crystal, symmetry, case, functional, remark, result, experiment
SrAgZnGe2, I-4m2, -, PET-OMat-S (machine-learned potential), without LO-TO splitting, top optical phonon 219 cm-1, -
Zr5Sn4, P63/mcm, -, r²SCAN, -, states at the Fermi level per eV per atom of its element (Zr 4d) 0.70; states at the Fermi level per eV per atom of its element (Sn 5s) 0.010; states at the Fermi level per eV per atom of its element (Sn 5p) 0.14, -
Pb3CdZr5, P63/mcm, -, r²SCAN, -, volume 22.7 Å³/atom, -
NaTiVF6, C2/c, -, r²SCAN+U, -, mean Bader basin volume (Na) 8.4 Å³; mean Bader basin volume (Ti) 8.2 Å³; mean Bader basin volume (V) 10.8 Å³; mean Bader basin volume (F) 15.3 Å³, -
IrBaCl6, C2/c, -, HSE, -, sizes of the largest moments within atomic spheres (Ir) 0.56 μB, -
AgCu2PS4, Pmn21, holes, HSE06 with spin–orbit coupling, -, Seebeck coefficient at 600 K (doping 1e+18 per cm³) 572 μV/K; Seebeck coefficient at 600 K (doping 1e+19 per cm³) 376 μV/K; Seebeck coefficient at 600 K (doping 1e+20 per cm³) 200 μV/K; Seebeck coefficient at 600 K (doping 1e+21 per cm³) 107 μV/K, -
ZnPtFeTi, F-43m, -, r²SCAN, -, cohesive energy with spin-orbit coupling 4.45 eV/atom, -
BiPd8Mg2, Immm, -, r²SCAN, -, states at the Fermi level per eV per atom of its element (Pd 4d) 0.24; states at the Fermi level per eV per atom of its element (Bi 6s) 0.060; states at the Fermi level per eV per atom of its element (Bi 6p) 0.52, -
AlPd8Si2, C2/m, -, r²SCAN, -, resistivity times mean free path along worst axis 15.2 ×10⁻¹⁶ Ω m², -
Al2CuNi2, P3m1, -, r²SCAN, -, calculated band gap 0.00 eV, -
C8H7ClO2Ru, P21/c, -, r²SCAN+rVV10, -, nearest neighbours (H–C) 1.08 Å; nearest neighbours (C–O) 1.15 Å; nearest neighbours (C–C) 1.42 Å; nearest neighbours (Ru–C) 1.86 Å; nearest neighbours (Ru–Cl) 2.41 Å, -
Pt5Co2Fe, Imma, -, PET-OMat-S (machine-learned potential), -, energy of formation -0.14 eV/atom, -
Sr2Ge2Se5, P21/c, "I atom occupying a Se lattice site, 4e site (0.32, 0.51, 0.29)", r²SCAN+rVV10 with HSE06 band edges, further charges may be stable, transition level above valence band (+1/-1) 1.98 eV; transition level below conduction band (+1/-1) 0.16 eV, -
Zn2K3F7, I4/mmm, K-on-Zn antisite defect, r²SCAN with HSE06 band edges, further charges may be stable, transition level above valence band (0/-1) 1.77 eV; transition level below conduction band (0/-1) 4.86 eV, -
Ti2TaMo3, P3m1, -, optB88-vdW, doubtful: it includes the strain energy of another functional's geometry, energy of formation -0.12 eV/atom, -
CsPaUO6, Imma, -, r²SCAN, -, "electrons per atom (filled shells, Cs 5p) 6.0; band centre from the valence band top (filled shells, Cs 5p) -6.81 eV; electrons per atom (filled shells, Pa 6d) 1.5; band centre from the valence band top (filled shells, Pa 6d) -2.78 eV; electrons per atom (filled shells, Pa 5f) 1.5; band centre from the valence band top (filled shells, Pa 5f) -1.53 eV", -
Pd20La3Si6, Fm-3m, -, r²SCAN, -, plasma frequency 2.79 eV; rms Fermi velocity 3.71 ×10⁵ m/s; resistivity times mean free path 25.3 ×10⁻¹⁶ Ω m², -
clinopyroxene MgGeO3, C2/c, "O vacancy, site 8f at 0.12 0.26 0.12", HSE, further charges may be stable, transition level above valence band (+2/0) 1.80 eV; transition level below conduction band (+2/0) 2.79 eV, -
dichromium pentoxide, Pmmn, -, r²SCAN+U+rVV10, -, energy above hull 111 meV/atom; density 3.46 g/cm³, -
ferric titanate, C2/c, temp. 300 K, r²SCAN+U, -, frequency below which heat is carried (50%) 80 cm-1; frequency below which heat is carried (90%) 244 cm-1, -
MgSc2YO, P4/mmm, -, r²SCAN, -, energy of formation -1.30 eV/atom, -
Co2FeGe, P4/mmm, -, HSE, doubtful: the cell and its end members may not have kept one structure, energy of mixing from Fe3Ge and Co3Ge in the Pm-3m structure -138.6 meV/atom, -
ordered FrCl0.25Br0.75, Pm-3m, -, r²SCAN+SOC, -, energy of formation -2.07 eV/atom, -
InZnCo, Pmmm, -, r²SCAN, -, bulk modulus 93 GPa, -
In3Ir(1 1 0) surface, Pnma, 13.9 Å thick layer, vdW-DF-C09, -, calculated band gap 0.00 eV, "bulk In3Ir (P42/mnm): band gap 0 eV (metallic, no gap)"
Ni4HfP2, P42/mnm, -, r²SCAN, "metallic, and in good metals electrons carry most of the heat", bulk over shear modulus 2.50; longitudinal sound speed 5.91 km/s; transverse sound speed 3.02 km/s; mean sound speed 3.38 km/s; Debye temperature 441 K; minimum lattice thermal conductivity 1.3 W/(m K), -
FeCoPt2, P4/mmm, -, r²SCAN with spin–orbit coupling, -, magnetic anisotropy field 19 T; magnetic hardness parameter 2.70; bound on the energy product 325 kJ/m³; spin magnetisation 1.28 T, -
Cu2AgSn6, C2/m, -, SevenNet-l3i5 (machine-learned potential), -, lowest optical phonon at the zone centre (negative if imaginary) 29.79 cm⁻¹, -
Sc4BBr2Cl3, C2/m, -, r²SCAN, -, field gradient Vzz (B) -0.21 ×10²¹ V/m²; field gradient's asymmetry (B) 0.02; quadrupole coupling size (B) 0.210 MHz; highest NQR line (B) 0.105 MHz; field gradient Vzz (Br) 7.19 ×10²¹ V/m²; field gradient's asymmetry (Br) 0.36, -
K2HBO2, Cmc21, -, r²SCAN, -, mean Bader charge (K) 0.85 e; mean Bader charge (H) -0.71 e; mean Bader charge (B) 2.24 e; mean Bader charge (O) -1.61 e, -
NiPt4Co, P4/mmm, "+2.25% strain along [100], no Poisson relaxation", HISS, -, "density of states within about 0.2 eV of the Fermi level 0.319 states/eV per atom; spin polarisation near the Fermi level -13.35 %; largest spin moment on one atom 2.527 μB; energy relative to the unstrained cell 8.618 meV/atom; uniaxial stress, positive in tension 8.416 GPa", -
Y2TiPd6, P6/mmm, -, HSE, doubtful, net moment 0.14 μB/atom, -